Computed values

| crystal | symmetry | theory | result | measured |
|---|---|---|---|---|
| rhombohedral BiSb3Te6 | R3m, #160 | r2SCAN+rVV10 shifted to the HSE06 gap | n_∞ 5.82; electronic dielectric constant 33.9; refractive index at a wavelength of 589 nm 6.13; birefringence in the long-wavelength limit 0.459; optical anisotropy Δn (589 nm) 1.783; direct-transition absorption onset at α = 1 × 10⁴ cm⁻¹ 0.72 eV | - |
| triclinic C16H15N5O | P-1, #2 | r2SCAN+rVV10 shifted to the HSE06 gap | n_∞ 1.79; electronic dielectric constant 3.19; refractive index at a wavelength of 589 nm 1.83; birefringence in the long-wavelength limit 0.355; optical anisotropy Δn (589 nm) 0.403; Abbe's number 22 | - |
| Mg5Te4S | I-4m2 | r2SCAN+rVV10 shifted to the HSE06 gap | n_∞ 2.24; electronic dielectric constant 5.00; refractive index at a wavelength of 589 nm 2.36; birefringence in the long-wavelength limit 0.023; optical anisotropy Δn (589 nm) 0.032; Abbe's number 13 | - |
| orthorhombic AgCuS | Cmcm, #63 | r2SCAN shifted to the HSE06 gap | n_∞ 2.97; electronic dielectric constant 8.85; refractive index at a wavelength of 589 nm 3.24; birefringence in the long-wavelength limit 0.289; optical anisotropy Δn (589 nm) 0.709; direct-transition absorption onset at α = 1 × 10⁴ cm⁻¹ 1.31 eV | - |
| monoclinic CsBaCr3F12 | C2/c, #15 | r2SCAN+U shifted to the HSE06 gap | n_∞ 1.52; electronic dielectric constant 2.32; refractive index at a wavelength of 589 nm 1.53; birefringence in the long-wavelength limit 0.036; optical anisotropy Δn (589 nm) 0.038; Abbe's number 66 | - |
| C16H19FO | P21 | r2SCAN+rVV10 shifted to the HSE06 gap | n_∞ 1.68; electronic dielectric constant 2.83; refractive index at a wavelength of 589 nm 1.71; birefringence in the long-wavelength limit 0.121; optical anisotropy Δn (589 nm) 0.137; Abbe's number 36 | - |
| triclinic BaAg2GeTeSe3 | P1, #1 | r2SCAN+rVV10 shifted to the HSE06 gap | n_∞ 2.78; electronic dielectric constant 7.72; refractive index at a wavelength of 589 nm 3.12; birefringence in the long-wavelength limit 0.224; optical anisotropy Δn (589 nm) 0.367; direct-transition absorption onset at α = 1 × 10⁴ cm⁻¹ 1.82 eV | - |
| rhombohedral Rb2CoNp3O12 | R-3m, #166 | r2SCAN shifted to the HSE06 gap | n_∞ 2.14; electronic dielectric constant 4.56; refractive index at a wavelength of 589 nm 2.23; birefringence in the long-wavelength limit 0.078; optical anisotropy Δn (589 nm) 0.085; direct-transition absorption onset at α = 1 × 10⁴ cm⁻¹ 2.76 eV | - |
| triclinic C9H11ClN2O | P-1, #2 | r2SCAN+rVV10 shifted to the HSE06 gap | n_∞ 1.78; electronic dielectric constant 3.18; refractive index at a wavelength of 589 nm 1.84; birefringence in the long-wavelength limit 0.441; optical anisotropy Δn (589 nm) 0.532; Abbe's number 17 | - |
| PtS | P42/m | r2SCAN shifted to the HSE06 gap | n_∞ 3.62; electronic dielectric constant 13.1; refractive index at a wavelength of 589 nm 4.36; birefringence in the long-wavelength limit 0.085; optical anisotropy Δn (589 nm) 0.423; direct-transition absorption onset at α = 1 × 10⁴ cm⁻¹ 1.62 eV | - |
| monoclinic K2PbPuBr8 | P2/m, #10 | r2SCAN+rVV10 shifted to the HSE06 gap | n_∞ 1.96; electronic dielectric constant 3.83; refractive index at a wavelength of 589 nm 2.01; birefringence in the long-wavelength limit 0.139; optical anisotropy Δn (589 nm) 0.230; direct-transition absorption onset at α = 1 × 10⁴ cm⁻¹ 1.33 eV | - |
| monoclinic Cs2SrCrI6 | C2/m, #12 | r2SCAN+U+rVV10 shifted to the HSE06 gap | n_∞ 1.86; electronic dielectric constant 3.47; refractive index at a wavelength of 589 nm 1.92; birefringence in the long-wavelength limit 0.051; optical anisotropy Δn (589 nm) 0.073; direct-transition absorption onset at α = 1 × 10⁴ cm⁻¹ 2.57 eV | - |
| monoclinic Na3Li3CrBr8 | C2/m, #12 | r2SCAN+U+rVV10 shifted to the HSE06 gap | n_∞ 1.75; electronic dielectric constant 3.05; refractive index at a wavelength of 589 nm 1.78; birefringence in the long-wavelength limit 0.024; optical anisotropy Δn (589 nm) 0.023; Abbe's number 22 | - |
| monoclinic C10H22Cl2CuN2 | C2, #5 | r2SCAN+rVV10 shifted to the HSE06 gap | n_∞ 1.68; electronic dielectric constant 2.81; refractive index at a wavelength of 589 nm 1.71; birefringence in the long-wavelength limit 0.087; optical anisotropy Δn (589 nm) 0.113; Abbe's number 21 | - |
| triclinic C11H9Cl2N3O | P-1, #2 | r2SCAN+rVV10 shifted to the HSE06 gap | n_∞ 1.77; electronic dielectric constant 3.12; refractive index at a wavelength of 589 nm 1.81; birefringence in the long-wavelength limit 0.151; optical anisotropy Δn (589 nm) 0.167; Abbe's number 24 | - |
| monoclinic Cs3UF7 | Cm, #8 | r2SCAN+U shifted to the HSE06 gap | n_∞ 1.49; electronic dielectric constant 2.21; refractive index at a wavelength of 589 nm 1.50; birefringence in the long-wavelength limit 0.011; optical anisotropy Δn (589 nm) 0.011; Abbe's number 75 | - |
| KPbLaBr6 | P-31c | r2SCAN shifted to the HSE06 gap + SOC | n_∞ 1.84; electronic dielectric constant 3.38; refractive index at a wavelength of 589 nm 1.89; birefringence in the long-wavelength limit 0.044; optical anisotropy Δn (589 nm) 0.051; Abbe's number 23 | - |
| BaEuI4 | C2/c | r2SCAN+rVV10 shifted to the HSE06 gap | n_∞ 1.85; electronic dielectric constant 3.42; refractive index at a wavelength of 589 nm 1.89; birefringence in the long-wavelength limit 0.018; optical anisotropy Δn (589 nm) 0.022; Abbe's number 28 | - |
| β-BiFeO3 | Pnma | r2SCAN+U shifted to the HSE06 gap | n_∞ 2.59; electronic dielectric constant 6.68; refractive index at a wavelength of 589 nm 2.75; birefringence in the long-wavelength limit 0.036; optical anisotropy Δn (589 nm) 0.040; Abbe's number 11 | BiFeO3 (R3c): refractive index 2.91 (at 1550 nm, 298 K, polycrystalline film, graded-index model, spectroscopic ellipsometry); BiFeO3 (R3c): size of the birefringence 0.34 (at 550 nm, optically negative, 297 K, retardation measured on an oblique cut) |
| FeC6O4Cl2·3H2O | C2/c | r2SCAN+U+rVV10 shifted to the HSE06 gap | n_∞ 2.06; electronic dielectric constant 4.23; refractive index at a wavelength of 589 nm 1.95; birefringence in the long-wavelength limit 0.701; optical anisotropy Δn (589 nm) 0.442; direct-transition absorption onset at α = 1 × 10⁴ cm⁻¹ 1.26 eV | - |
| triclinic C12H8O14Sr2 | P-1, #2 | r2SCAN+rVV10 shifted to the HSE06 gap | n_∞ 1.69; electronic dielectric constant 2.87; refractive index at a wavelength of 589 nm 1.73; birefringence in the long-wavelength limit 0.206; optical anisotropy Δn (589 nm) 0.233; Abbe's number 25 | - |
| triclinic C8H6Br4 | P-1, #2 | r2SCAN+rVV10 shifted to the HSE06 gap | n_∞ 1.87; electronic dielectric constant 3.51; refractive index at a wavelength of 589 nm 1.93; birefringence in the long-wavelength limit 0.330; optical anisotropy Δn (589 nm) 0.386; Abbe's number 20 | - |
| PbSnCl4 | P21/c | r2SCAN shifted to the HSE06 gap + SOC | n_∞ 2.19; electronic dielectric constant 4.80; refractive index at a wavelength of 589 nm 2.32; birefringence in the long-wavelength limit 0.003; optical anisotropy Δn (589 nm) 0.007; direct-transition absorption onset at α = 1 × 10⁴ cm⁻¹ 2.90 eV | - |
| Cs2SnTe3O12 | R-3m | r2SCAN shifted to the HSE06 gap | n_∞ 1.86; electronic dielectric constant 3.46; refractive index at a wavelength of 589 nm 1.90; birefringence in the long-wavelength limit 0.021; optical anisotropy Δn (589 nm) 0.021; Abbe's number 27 | - |